DFT results

Task: estimate the PBEsol result for NbVIr₂ (space group #123).
Answer: average volume per atom 14.5 Å³/atom

Q: What does r2SCAN give for Sr2Ni4SnSb3 (space group P-4m2)?
A: The average Bader charge of Sr is 1.38 e, the average Bader charge of Ni is -0.38 e, the average Bader charge of Sn is 0.03 e and the average Bader charge of Sb is -0.42 e.

Task: estimate the r2SCAN result for Ta₅NbMo₄ (space group #123).
Answer: free-carrier plasma frequency 6.69 eV, Fermi velocity vF (rms) 5.82 ×10⁵ m/s, electrical resistivity times electron MFP 7.18 ×10⁻¹⁶ Ω m², minimum plasma frequency 5.30 eV, largest principal value of ωp 7.29 eV and product of resistivity and electron mean free path along the most favourable axis 6.01 ×10⁻¹⁶ Ω m²

Task: estimate the r2SCAN result for K₂CaAs₂O₇ (space group #14).
Answer: out-of-plane (⊥ ab) electron effective mass m* 0.52 m_0, effective mass of electrons along the crystallographic b axis 0.53 m_0 and me* along a 0.54 m_0

Q: What does r2SCAN give for Zr₄InSn (space group #124)?
A: The formation energy per atom is -0.37 eV atom⁻¹.

Q: What does r2SCAN give for TaCoGa (space group #187)?
A: The modulus of the cobalt nuclear quadrupole coupling e²Qq/h is 70.4 MHz, the Co NQR frequency ν_NQR (highest line) is 15.1 MHz, the zz component of the Ga electric-field-gradient tensor in its principal axis system is 11.6 ×10²¹ V/m², the Ga quadrupolar asymmetry parameter ηQ is 0.01, the modulus of the gallium nuclear quadrupole coupling e²Qq/h is 48.0 MHz and the Ga NQR frequency ν_NQR (highest line) is 24.0 MHz.

Q: What does HISS give for CaSn2 (space group P-3m1) (+4.5% uniaxial strain along [11-20], other dimensions held)?
A: The applied uniaxial stress (σ > 0 for tension) is 3.151 GPa.

Task: estimate the r2SCAN result for ScAl₂N₃ (space group #186).
Answer: net magnetic moment μ 0.00 Bohr magnetons per atom

Q: What does LDA give for Cd₂HgZnTe₄ (space group #25)?
A: The frequency of the lowest Γ-point optical mode (negative values denote imaginary frequencies) is 23.91 cm^-1.

Task: estimate the r2SCAN result for La2HfO5 (space group Pnma).
Answer: energy separation between the two highest valence bands 0.00 eV

Task: estimate the r2SCAN result for In₃AlP₂Sb₂ (space group #25).
Answer: volumetric mass density 4.896 g/cm3, average nearest-neighbor distance ⟨dNN⟩ 2.615 angstrom, lattice parameter a 4.314 angstrom, b 4.349 angstrom, c 12.24 angstrom and average nearest-neighbor distance at the 4-coordinate Sb site 2.748 angstrom

Task: estimate the r²SCAN with HSE06 band edges result for a Mg dopant on an Al site in brownmillerite C2A (Wyckoff site 4a, (x, y, z) = (0, 0, 0.49), atomic chemical potentials minimizing the defect formation energy) (remark: further charges may be stable).
Answer: E_form at the VBM (q = -1) 2.08 eV

Q: What does the study of a defect (r²SCAN+rVV10, against HSE06's band edges, with one trapped carrier's self-interaction removed) give for As on Se's site in CaCdSe2 (space group R-3m)?
A: The defect formation enthalpy at mid-gap EF under the growth conditions most favourable to the defect is 0.84 eV.

Task: estimate the r2SCAN result for Zr2MnB2 (space group P4/mbm).
Answer: volumetric mass density 6.41 g/cm3

Q: What does r2SCAN give for Ti₃Ge (space group #63)?
A: The bulk modulus K is 128 GPa.

Q: What does r2SCAN give for the (110) facet of ZrAg₂ (space group #139)?
A: The γ_surf is 1.35 J/m2.

Q: What does PBE0 give for rock-salt ytterbium monoarsenide?
A: The lattice parameter a is 5.877 angstrom.
Measurements on YbAs (Fm-3m) find a = 5.698 Å (NaCl type).

Q: What does r2SCAN give for MgAg₆In (space group #38)?
A: The modulus of the indium nuclear quadrupole coupling e²Qq/h is 13.0 MHz and the In NQR frequency ν_NQR (highest line) is 2.15 MHz.

Q: What does r2SCAN give for B2 ScRu (space group #221)?
A: The formation energy per atom is -0.57 eV atom⁻¹.
When it is measured, the formation enthalpy is -89 kJ/mol (powder, direct synthesis calorimetry).

Task: estimate the r²SCAN+rVV10 with HSE06 band edges result for RbAu(110) covered by WS₂(0001).
Answer: valence-band offset (WS₂ minus RbAu) -1.75 eV and conduction-band offset (WS₂ minus RbAu) -0.427 eV

Q: What does r2SCAN give for the (010) surface of CoAsS (space group Pmn21) (ending in S over Co)?
A: The γ_surf is 1.89 J/m2.

Task: estimate the r²SCAN with HSE06 band edges result for a Ta dopant on a Ti site in ZnTiF₆ (zinc fluorotitanate) (space group #148) (optimal growth conditions for forming the defect) (remark: further charges may be stable; Its formation energy is below zero at every Fermi level, so either the crystal takes up this defect in bulk, or a competing phase that would limit it isn't listed).
Answer: defect formation energy E^f for a mid-gap Fermi level -1.98 eV

Q: What does r2SCAN give for Ag2Au8Sn (space group C2/m)?
A: The closest Au–Au contact distance is 2.86 angstrom, the shortest Ag–Au bond length is 2.88 angstrom and the shortest Au–Sn bond length is 2.90 angstrom.

Task: estimate the LDA result for ScZr₄ (space group #87).
Answer: formation energy per atom 0.01 eV atom⁻¹